DFT results

Q: What does PET-OMAD-S (machine-learned potential) give for Ga3AsSb2 [P3m1, #156]?
A: The entropy at 298.15 K is 223.02 J/(mol K).

Q: What does PBEsol+DMFT give for RuMnLaP2 [I-4m2, #119]?
A: The electronic specific heat coefficient is 8.765 mJ/(mol K²).

Task: estimate the DFT (r2SCAN) result for SnGa6Zn2 [C2/m, #12].
Answer: E_above_hull 85 meV atom⁻¹, atomisation energy per atom 2.50 eV/atom, electronic DOS g(E_F) 0.34 per eV per atom, Sommerfeld parameter γ from the bare DOS at E_F 7.20 mJ/(mol K²), theoretical density 6.64 g/cm^3 and formation energy with SOC 0.086 eV/atom

Q: What does r2SCAN+rVV10 give for amorphous Al47Si29P15Li9 oxide (remark: a learned potential made the glass)?
A: The vibrational entropy S_vib at 300 K is 1.71 k_B per atom and the energy of zero-point motion is 97.7 meV atom⁻¹.

Task: estimate the r2SCAN+rVV10 result for ScPSe4 [C2/m].
Answer: constant-volume heat capacity at 50 K 48.6 J/(mol K), constant-volume heat capacity at 100 K 90.6 J/(mol K), constant-volume heat capacity at 200 K 124.8 J/(mol K), constant-volume heat capacity at 298 K 136.8 J/(mol K), constant-volume heat capacity at 600 K 146.4 J/(mol K) and constant-volume heat capacity at 1000 K 148.2 J/(mol K)

Q: What does harmonic phonons in HSE06 (as a correction to r2SCAN's) give for AlAsO4 [I-4, #82]?
A: The vibrational contribution to the entropy at T = 298 K at the HSE06 level is 105.6 J/(mol K), the C_V (298 K, harmonic, HSE06) is 99.0 J/(mol K), the upper-to-lower edge frequency ratio of the lowest phonon band gap (HSE06, 1 if no gap) is 1.05, the highest Γ-point phonon frequency without LO-TO splitting (HSE06) is 1012 cm-1, the HSE06 most negative phonon frequency (0 if no imaginary modes) is 0 cm-1 and the lowest HSE06 optical phonon frequency at Γ (negative if imaginary) is 131 cm-1.

Q: What does DFT (r2SCAN) give for Al5PtRh4 [P4/mmm, #123]?
A: The E_above_hull is 39 meV atom⁻¹, the atomisation energy per atom is 5.66 eV/atom, the electronic DOS g(E_F) is 0.38 per eV per atom, the Sommerfeld parameter γ from the bare DOS at E_F is 9.0 mJ/(mol K²), the theoretical density is 9.16 g/cm^3 and the formation energy with SOC is -1.107 eV/atom.

Task: estimate the DFT (r2SCAN) result for Pd12In3Ga [P4/mmm].
Answer: E_above_hull 39 meV atom⁻¹, atomisation energy per atom 4.17 eV/atom, electronic DOS g(E_F) 0.73 per eV per atom, Sommerfeld parameter γ from the bare DOS at E_F 27.5 mJ/(mol K²) and theoretical density 11.21 g/cm^3

Q: What does PBEsol+DMFT give for Cd2ZnFe9 [Cmmm, #65]?
A: The electronic specific heat coefficient is 158.4 mJ/(mol K²).

Task: estimate the DFT (r2SCAN) result for Ti3Se [Cmcm].
Answer: constant-volume heat capacity at 50 K 14.4 J/(mol K), constant-volume heat capacity at 100 K 49.6 J/(mol K), constant-volume heat capacity at 200 K 81.6 J/(mol K), constant-volume heat capacity at 298 K 90.8 J/(mol K), constant-volume heat capacity at 600 K 97.6 J/(mol K) and constant-volume heat capacity at 1000 K 98.8 J/(mol K)

Q: What does DFT (r2SCAN) give for Cu4Gd4Rb2S9 [C2/m, #12]?
A: The constant-volume heat capacity at 50 K is 162 J/(mol K), the constant-volume heat capacity at 100 K is 304 J/(mol K), the constant-volume heat capacity at 200 K is 414 J/(mol K), the constant-volume heat capacity at 298 K is 445 J/(mol K), the constant-volume heat capacity at 600 K is 466 J/(mol K) and the constant-volume heat capacity at 1000 K is 471 J/(mol K).

Task: estimate the DFT (r2SCAN) result for Nb6WMo5 [Immm].
Answer: E_above_hull 7 meV atom⁻¹, atomisation energy per atom 6.34 eV/atom, electronic DOS g(E_F) 0.56 per eV per atom, Sommerfeld parameter γ from the bare DOS at E_F 15.8 mJ/(mol K²), theoretical density 10.12 g/cm^3 and formation energy with SOC -0.112 eV/atom

Q: What does DFT (r2SCAN) give for Sn3AuRh4La2 [P-4m2, #115]?
A: The E_above_hull is 65 meV atom⁻¹, the atomisation energy per atom is 5.01 eV/atom, the electronic DOS g(E_F) is 0.50 per eV per atom, the Sommerfeld parameter γ from the bare DOS at E_F is 11.9 mJ/(mol K²), the theoretical density is 9.61 g/cm^3 and the formation energy with SOC is -0.729 eV/atom.

Task: estimate the DFT (r2SCAN) result for FeTi3C [Cmcm, #63].
Answer: E_above_hull 142 meV atom⁻¹, atomisation energy per atom 5.67 eV/atom, electronic DOS g(E_F) 0.62 per eV per atom, Sommerfeld parameter γ from the bare DOS at E_F 7.30 mJ/(mol K²) and theoretical density 5.22 g/cm^3

Q: What does DFT (r2SCAN) give for GaIn2Ag3 [Cmcm, #63]?
A: The E_above_hull is 69 meV atom⁻¹, the atomisation energy per atom is 2.69 eV/atom, the electronic DOS g(E_F) is 0.35 per eV per atom, the Sommerfeld parameter γ from the bare DOS at E_F is 4.86 mJ/(mol K²) and the theoretical density is 8.46 g/cm^3.

Task: estimate the DFT (r2SCAN) result for Mg4Ca3Si4 [Immm, #71].
Answer: E_above_hull 16 meV atom⁻¹, atomisation energy per atom 3.31 eV/atom, electronic DOS g(E_F) 0.11 per eV per atom, Sommerfeld parameter γ from the bare DOS at E_F 3.0 mJ/(mol K²) and theoretical density 2.27 g/cm^3

Q: What does DFT (r2SCAN) give for CaPt3O6 [Cmmm]?
A: The constant-volume heat capacity at 50 K is 26 J/(mol K), the constant-volume heat capacity at 100 K is 70 J/(mol K), the constant-volume heat capacity at 200 K is 140 J/(mol K), the constant-volume heat capacity at 298 K is 183 J/(mol K), the constant-volume heat capacity at 600 K is 229 J/(mol K) and the constant-volume heat capacity at 1000 K is 241 J/(mol K).

Q: What does r2SCAN+rVV10 give for C6H4CdN4S2 [P2_1/m, #11]?
A: The constant-volume heat capacity at 50 K is 66 J/(mol K), the constant-volume heat capacity at 100 K is 122 J/(mol K), the constant-volume heat capacity at 200 K is 177 J/(mol K), the constant-volume heat capacity at 298 K is 218 J/(mol K), the constant-volume heat capacity at 600 K is 303 J/(mol K) and the constant-volume heat capacity at 1000 K is 355 J/(mol K).

Q: What does DFT (r2SCAN) give for Al5TaTi6 [Cmmm, #65]?
A: The E_above_hull is 47 meV atom⁻¹, the atomisation energy per atom is 4.85 eV/atom, the electronic DOS g(E_F) is 0.79 per eV per atom, the Sommerfeld parameter γ from the bare DOS at E_F is 22.3 mJ/(mol K²), the theoretical density is 5.13 g/cm^3 and the formation energy with SOC is -0.348 eV/atom.

Task: estimate the DFT (r2SCAN) result for Pd2ErSi2 [I4/mmm, #139].
Answer: E_above_hull 0.0 meV atom⁻¹, electronic DOS g(E_F) 0.42 per eV per atom, Sommerfeld parameter γ from the bare DOS at E_F 4.95 mJ/(mol K²) and theoretical density 8.67 g/cm^3

Task: estimate the DFT (r2SCAN) result for CoPaLi2H8 [P2/m, #10].
Answer: E_above_hull 64 meV atom⁻¹, atomisation energy per atom 3.06 eV/atom, electronic DOS g(E_F) 0.18 per eV per atom, Sommerfeld parameter γ from the bare DOS at E_F 5.2 mJ/(mol K²), theoretical density 5.41 g/cm^3 and formation energy with SOC -0.316 eV/atom

Q: What does DFT (r2SCAN) give for HfY3N4 [Cmmm, #65]?
A: The E_above_hull is 10 meV atom⁻¹, the atomisation energy per atom is 6.70 eV/atom, the electronic DOS g(E_F) is 0.14 per eV per atom, the Sommerfeld parameter γ from the bare DOS at E_F is 2.72 mJ/(mol K²), the theoretical density is 7.60 g/cm^3 and the formation energy with SOC is -1.969 eV/atom.

Task: estimate the DFT (r2SCAN) result for Sr2AgZn2 [C2/m].
Answer: E_above_hull 27 meV atom⁻¹, atomisation energy per atom 2.12 eV/atom, electronic DOS g(E_F) 0.63 per eV per atom, Sommerfeld parameter γ from the bare DOS at E_F 7.40 mJ/(mol K²) and theoretical density 4.90 g/cm^3

Q: What does DFT (r2SCAN) give for MnCuAu14 [Amm2]?
A: The E_above_hull is 33 meV atom⁻¹, the atomisation energy per atom is 3.48 eV/atom, the electronic DOS g(E_F) is 0.30 per eV per atom, the Sommerfeld parameter γ from the bare DOS at E_F is 11.2 mJ/(mol K²), the theoretical density is 17.43 g/cm^3 and the formation energy with SOC is -0.042 eV/atom.

Q: What does DFT (r2SCAN) give for La2Rh3PdIn2 [P3m1]?
A: The E_above_hull is 58 meV atom⁻¹, the atomisation energy per atom is 4.84 eV/atom, the electronic DOS g(E_F) is 0.55 per eV per atom, the Sommerfeld parameter γ from the bare DOS at E_F is 10.32 mJ/(mol K²) and the theoretical density is 9.00 g/cm^3.

Task: estimate the r2SCAN+rVV10 result for melt-quenched amorphous Hf0.54Si0.36Al0.1O1.95 (remark: a learned potential made the glass).
Answer: vibrational entropy S_vib at 300 K 2.10 k_B per atom and energy of zero-point motion 82.7 meV atom⁻¹

Task: estimate the DFT (r2SCAN) result for CaPd4Ga2Al [R-3m].
Answer: E_above_hull 102 meV atom⁻¹, atomisation energy per atom 4.21 eV/atom, electronic DOS g(E_F) 0.39 per eV per atom, Sommerfeld parameter γ from the bare DOS at E_F 7.36 mJ/(mol K²) and theoretical density 7.76 g/cm^3

In the lab, YSb (Fm-3m) shows a volume of 29.28 Å³/atom (diffraction), a density of 5.97 g/cm³ (298 K) and a bulk modulus of 58 GPa.
Task: estimate the r2SCAN+rVV10 result for rock-salt YSb [Fm-3m].
Answer: equilibrium volume at 300 K 29.83 Å3/atom, density ρ at T = 300 K 5.86 g/cm^3, bulk modulus K_0 in the static approximation 66 GPa, incompressibility at 0 K 65 GPa, incompressibility at 300 K 64 GPa and C_p(300 K) 49.0 J/(mol K)

Q: What does DFT (r2SCAN) give for ZnGeAs2 [P-4m2]?
A: The constant-volume heat capacity at 50 K is 28.0 J/(mol K), the constant-volume heat capacity at 100 K is 60.0 J/(mol K), the constant-volume heat capacity at 200 K is 86.0 J/(mol K), the constant-volume heat capacity at 298 K is 93.2 J/(mol K), the constant-volume heat capacity at 600 K is 98.0 J/(mol K) and the constant-volume heat capacity at 1000 K is 99.2 J/(mol K).

Task: estimate the DFT (r2SCAN) result for Cs2CuPu3O12 [C2/m].
Answer: E_above_hull 54 meV atom⁻¹, atomisation energy per atom 4.97 eV/atom, electronic DOS g(E_F) 0.10 per eV per atom, Sommerfeld parameter γ from the bare DOS at E_F 4.1 mJ/(mol K²), theoretical density 6.76 g/cm^3 and formation energy with SOC -2.335 eV/atom

Q: What does DFT (r2SCAN) give for InZrPt2 [Pmmn, #59]?
A: The E_above_hull is 57 meV atom⁻¹, the atomisation energy per atom is 5.77 eV/atom, the electronic DOS g(E_F) is 0.56 per eV per atom, the Sommerfeld parameter γ from the bare DOS at E_F is 5.32 mJ/(mol K²), the theoretical density is 13.86 g/cm^3 and the formation energy with SOC is -0.885 eV/atom.

Task: estimate the DFT (r2SCAN) result for half-Heusler BiNiZr.
Answer: E_above_hull 88 meV atom⁻¹, atomisation energy per atom 4.58 eV/atom, electronic DOS g(E_F) 0.65 per eV per atom, Sommerfeld parameter γ from the bare DOS at E_F 4.59 mJ/(mol K²), theoretical density 9.81 g/cm^3 and formation energy with SOC -0.328 eV/atom